Computed values

We ran r2SCAN meta-GGA on MgAuGa (F-43m) and found that its transparency bandwidth above the lowest plasmon energy is 0.00 eV, its width of the hyperbolic energy window is 0.00 eV, its CIE 1976 a,b chroma is 18, its color coordinate L* is 93, its a* is -6 and its b* component in CIE L*a*b* color space is 17.
We ran r2SCAN+rVV10 on TlPb2S2Br (C2/m) (remark: without LO-TO splitting) and found that its ω_max(Γ) is 243 1/cm.
When Mn2O3 (C2/c) (double counting: following, kelvin: 600) is calculated with PBEsol+DMFT at 600 K, paramagnetic, the DMFT band gap in the paramagnetic phase is 1.3 eV, the DMFT long-time local moment along one axis in the paramagnetic state, maximum over sites is 3.9 μ_B and the max. local √⟨m_z²⟩ (DMFT) is 3.97 μ_B. In the lab, Mn2O3 (ζ, perovskite, P-1) shows a band gap of 0.45 eV (direct).
We ran r2SCAN meta-GGA on LiTaS3 (R3c) and found that its E_form is -1.14 eV per atom.
When W (Im-3m) (-2% biaxial strain in the (111) plane) is calculated with DFT (PBEsol), the electronic density of states near the Fermi level (within about 0.2 eV) is 0.463 states/eV per atom, the Fermi velocity averaged over the Fermi surface is 8.417 10⁵ m/s, the direction-averaged Drude plasma frequency is 8.072 eV, the unscreened plasma energy in the basal plane is 8.085 eV, the Drude plasma frequency for light polarized along c is 8.045 eV and the direction-averaged ρλ is 7.469 10⁻¹⁶ Ω m². Measurements on W (Im-3m) find a product of resistivity and mean free path of 10.1 10⁻¹⁶ Ω m² (film, by Fuchs' model, Fuchs-Sondheimer fit of resistivity against thickness). Measurements on unstrained W (Im-3m) find a plasma energy of 6.4 eV and a plasma energy of 6.2 eV (295 K, Drude fit).
When BaSr3N2Br2 (Pm) is calculated with PET-OMAD-S (machine-learned potential), the bulk elastic modulus is 44 GPa.
When MnRhAs (P-62m) is calculated with r2SCAN+rVV10, the density ρ is 8.69 g/cm³, the energy of cohesion is 4.64 eV per atom and the total DOS at the Fermi energy is 0.52 per eV per atom.
When Ca3Au4Ga4 (Immm) is calculated with r2SCAN meta-GGA, the total magnetic moment per atom is 0.00 μB per atom.
When the (100) surface of HfWO4 (Cmmm) (10.1 Å film) is calculated with DFT-LDA, the vacuum work function is 5.12 eV.
When CuAu-ordered GaAlN2 ((001) plane strained biaxially by +2.4%) is calculated with LAK, the effective mass of electrons is 0.26 m0.
When Ca3In2P4 (Pnnm) is calculated with r2SCAN meta-GGA, the electronic contribution to the dielectric constant is 8.90, the min. optical phonon freq. (Γ point) is 44 1/cm, the highest phonon frequency at Γ with the non-analytical term correction is 347 1/cm and the mean polar phonon frequency is 117 1/cm.
When InI (Cmcm) is calculated with DFT (PBEsol), the effective mass of electrons is 0.19 m0.
We ran DFT-LDA on InAl2P2As (I-4m2) and found that its C13 is 60.32 GPa, its C33 is 112.8 GPa, its C44 is 53.14 GPa, its Poisson's ratio (Hill) is 0.279, its calculated Vickers hardness (empirical relation) is 6.150 GPa and its longitudinal wave velocity of the polycrystalline aggregate is 5.903 km s⁻¹.
When Bi2Sb4Te7Se2 (P-3m1) is calculated with r2SCAN+D4, the V/N is 32.3 Å^3/atom.
When Rh2PbBi (P-6m2) is calculated with r2SCAN meta-GGA, the density ρ is 12.42 g/cm³, the energy of cohesion is 4.17 eV per atom and the total DOS at the Fermi energy is 0.46 per eV per atom.
When KOH·2H2O (P4mm) is calculated with r2SCAN+rVV10, quasi-harmonic to first order, the r2SCAN-calculated average linear thermal expansivity at room temperature is 45.5 ppm/K and the r2SCAN-calculated mean Grüneisen constant at room temperature is 1.27.
When zinc-blende ZnS (F-43m) is calculated with AM05, the V/N is 19.7 Å^3/atom. Experiment gives it a volume of 19.09 Å³/atom (diffraction).
When o-LiMnO2 is calculated with r2SCAN+U+rVV10, the theoretical band gap Eg is 1.82 eV.
We ran HSEsol on NbS4 (P-1) and found that its V/N is 22.4 Å^3/atom.
When GeSb2I2 (R-3m) is calculated with HSE06 hybrid DFT, the theoretical band gap Eg is 1.18 eV.
When SbPo (Fm-3m) is calculated with r2SCAN+rVV10, the total magnetic moment per atom is 0.00 μB per atom.
We ran DFT-LDA on bcc Li and found that its electronic density of states near the Fermi level (within about 0.2 eV) is 0.486 states/eV per atom and its Fermi velocity averaged over the Fermi surface is 8.117 10⁵ m/s.
When BaMnCr2O8 (C2/m) is calculated with r2SCAN meta-GGA, the total magnetic moment per atom is 0.00 μB per atom.
We ran r2SCAN meta-GGA on CsRb3Au7Sn2 (R3m) and found that its electronic density of states near the Fermi level (within about 0.4 eV) is 0.254 states/eV per atom and its ΔE_mix vs. R-3m Cs4Au7Sn2 and R-3m Rb4Au7Sn2 is 1.411 meV atom⁻¹.
When orthorhombic FeSe2 ((100) plane strained biaxially by -1.2%) is calculated with WC, the energy difference ΔE with respect to the unstrained lattice is 4.550 meV atom⁻¹ and the half-trace of the in-plane stress tensor (compression negative) is -3.786 GPa.
When Al4AsP3 (P-4m2) is calculated with DFT (PBEsol), the theoretical band gap Eg is 1.25 eV.
When K2La2Ti3O10 (I4/mmm) is calculated with HSE06 hybrid DFT, the theoretical band gap Eg is 3.58 eV. Experimentally, it has a band gap of 3.58 eV (powder).
When wurtzite MgSe ((0001) plane strained biaxially by +2%) is calculated with DFT (PBEsol), the effective mass of electrons is 0.19 m0.
When MoTaW2 (P4mm) is calculated with SevenNet-0 (machine-learned potential), the lowest zone-center optical phonon frequency (negative if imaginary) is 68.23 1/cm.
When TaP2 (C2/m) is calculated with PET-OMAD-S (machine-learned potential) (remark: without LO-TO splitting), the ω_max(Γ) is 420 1/cm.
We ran DFT (PBE) on CoNiAl2 (Pmm2) and found that its E_form is -0.36 eV per atom.
When IrAu (Pm-3m) is calculated with DFT (PBE), the V/N is 16.1 Å^3/atom.